formula	symmetry	system	measured	method	remark	result
CuMg5O6	C2/m	-	-	r²SCAN	-	energy above hull 42 meV/atom; cohesive energy 5.02 eV/atom; density 4.16 g/cm³
MgLaNi2Ga2	P-3m1	-	-	PET-OMat-S (machine-learned potential)	-	elastic constant C44 35.97 GPa; Poisson's ratio (Hill average) 0.304; longitudinal speed of sound in a polycrystal 4.502 km/s; transverse speed of sound in a polycrystal 2.388 km/s; elastic Debye temperature 301.6 K
CrTaO4	I41md	-	CrTaO4 (alloy, P42/mnm): bulk modulus 181 GPa	r2SCAN+U	-	bulk modulus 233 GPa
AlSr	-	(10-10)-cut slab, thickness t ≈ 12 Å	-	r²SCAN	-	work function 2.72 eV
LaNiPtSi	R3m	-	-	PET-OMat-S (machine-learned potential)	-	lowest optical phonon at the zone centre (negative if imaginary) 78.61 cm⁻¹
ZrNbAl	I4/mmm	-	-	r²SCAN	-	field gradient Vzz (Zr) -3.62 ×10²¹ V/m²; field gradient's asymmetry (Zr) 0.00; quadrupole coupling size (Zr) 15.4 MHz; highest NQR line (Zr) 4.62 MHz; field gradient Vzz (Nb) 9.86 ×10²¹ V/m²; field gradient's asymmetry (Nb) 0.99
K4VP2S9	Pna21	-	-	r2SCAN+rVV10	-	other spins edge below the valence band top 0.00 eV; other spins edge above the conduction band bottom 0.40 eV
BaNiIrCu	R3m	193Ir Mössbauer spectrum	-	r²SCAN	-	isomer shift against Ir metal (Ir) 1.22 mm/s
Cu2GaInO4	P-3m1	-	-	r²SCAN	-	energy of formation -1.36 eV/atom
CuO2Pb	Imma	-	-	r2SCAN+U	-	largest altermagnetic splitting 0.30 eV; mean altermagnetic splitting 0.054 eV; lead of the best altermagnetic order over the best other 9.5 meV per magnetic atom
Sr2Cu2O5	Pbam	electrons	-	HSE06 + SOC	-	Seebeck coefficient at 600 K (doping 1e+18 per cm³) -203 μV/K; Seebeck coefficient at 600 K (doping 1e+19 per cm³) -285 μV/K; Seebeck coefficient at 600 K (doping 1e+20 per cm³) -183 μV/K; Seebeck coefficient at 600 K (doping 1e+21 per cm³) -66 μV/K
La2O5Se2Zr2	I4/mmm	-	-	r²SCAN	-	highest polar longitudinal frequency 944 cm-1
CrFeTa2	Fm-3m	Cu-for-Fe substitution, sublattice concentration 1/8	-	r²SCAN	-	density of states within about 0.4 eV of the Fermi level 0.451 states/eV per atom
CuHfNaSe3	Pnma	-	-	r²SCAN	-	elastic constant (C44) 27.9 GPa; elastic constant (C55) 5.1 GPa; elastic constant (C66) 15.2 GPa
8H-carborundum	-	-	band gap 2.86 eV (8H, indirect, exciton gap)	TASK	-	computed widest gap near the Fermi level 2.432 eV; computed gap between filled and empty levels 2.432 eV
Bi4LiPt2	R-3m	-	-	r2SCAN+D4	-	density 11.86 g/cm³; energy above competing phases 23 meV/atom; states at Fermi level 0.26 per eV per atom
orthorhombic zinc silicon nitride	Pna21	-	-	r²SCAN	-	largest Pockels coefficient 0.26 pm/V; largest n3r 2.60 pm/V; largest n3r over the permittivity along the field 0.28 pm/V
BaMgO2	P4/nmm	O vacancy, site 2a at 0.75 0.25 0	-	HSE	further charges may be stable	transition level above valence band (+2/+1) 2.91 eV; transition level below conduction band (+2/+1) 1.27 eV; transition level above valence band (+1/0) 3.52 eV; transition level below conduction band (+1/0) 0.66 eV
Ni15O24Ti4	P-3m1	-	-	r2SCAN+U and HSE06	-	electronic permittivity 4.88; ionic permittivity 5.28; refractive index 2.21; birefringence 0.005; reflectance below the gap 0.142; electronic polarisability 58.4 Å³ per formula unit
K2NiF4-type FeO4Sr2	-	parallel (FM) spin order	-	OFR2	-	net moment 0.49 μB/atom
Bi2Ca5	C2/c	-	-	r2SCAN+rVV10	-	field gradient Vzz (Bi) 16.9 ×10²¹ V/m²; field gradient's asymmetry (Bi) 0.74; quadrupole coupling size (Bi) 172 MHz; highest NQR line (Bi) 27.4 MHz
Ba2O6TiZr	Fm-3m	neutral vacancy on the O sublattice, O-rich conditions	-	r²SCAN	-	defect formation energy 6.11 eV
IrLiPbZr	F-43m	-	-	vdW-DF-cx	-	lowest optical phonon at the zone centre (negative if imaginary) 136.8 cm⁻¹
As3BGa2InP	Cm	-	-	MS1	-	energy of mixing from InGa2BAs4 and InGa2BP4 in the Cm structure 8.722 meV/atom